Simulation summary

crystal & space group & case & functional & result & measured \\
\hline
MoZn$_{5}$ & P-3m1, no. 164 & element: Zn & r2SCAN, harmonic & lowest zone-centre optical mode frequency calculated with r2SCAN (negative if imaginary) 70 1/cm; largest vibrational wavenumber at the Brillouin-zone centre (r2SCAN, LO shift omitted) 245 1/cm; r2SCAN minimum phonon frequency ω$_{min}$ over cell-doubling modes (< 0 if imaginary) 52 1/cm; softest unstable phonon frequency calculated with the r2SCAN functional (negative, or 0 if there is none) 0 1/cm; highest phonon frequency calculated with r2SCAN 258 1/cm; avg. phonon freq. (DFT, r2SCAN) 152 1/cm & - \\
2H-gallium monophosphide & - & - & r2SCAN, harmonic & lowest zone-centre optical mode frequency calculated with r2SCAN (negative if imaginary) 82 1/cm; largest vibrational wavenumber at the Brillouin-zone centre (r2SCAN, LO shift omitted) 375 1/cm; r2SCAN minimum phonon frequency ω$_{min}$ over cell-doubling modes (< 0 if imaginary) 69 1/cm; softest unstable phonon frequency calculated with the r2SCAN functional (negative, or 0 if there is none) 0 1/cm; highest phonon frequency calculated with r2SCAN 396 1/cm; avg. phonon freq. (DFT, r2SCAN) 251 1/cm & GaP (zinc blende, F-43m): highest zone-centre phonon = 367 cm⁻¹ (Raman spectroscopy) \\
Ti5Rh & Cmcm & - & r2SCAN, harmonic & lowest zone-centre optical mode frequency calculated with r2SCAN (negative if imaginary) 72 1/cm; largest vibrational wavenumber at the Brillouin-zone centre (r2SCAN, LO shift omitted) 354 1/cm; r2SCAN minimum phonon frequency ω$_{min}$ over cell-doubling modes (< 0 if imaginary) 23 1/cm; softest unstable phonon frequency calculated with the r2SCAN functional (negative, or 0 if there is none) 0 1/cm; highest phonon frequency calculated with r2SCAN 354 1/cm; avg. phonon freq. (DFT, r2SCAN) 179 1/cm & - \\
ZrMoGe & I4/mmm, no. 139 & - & r2SCAN, harmonic & lowest zone-centre optical mode frequency calculated with r2SCAN (negative if imaginary) 119 1/cm; largest vibrational wavenumber at the Brillouin-zone centre (r2SCAN, LO shift omitted) 263 1/cm; r2SCAN minimum phonon frequency ω$_{min}$ over cell-doubling modes (< 0 if imaginary) -56 1/cm; softest unstable phonon frequency calculated with the r2SCAN functional (negative, or 0 if there is none) -56 1/cm; highest phonon frequency calculated with r2SCAN 283 1/cm & - \\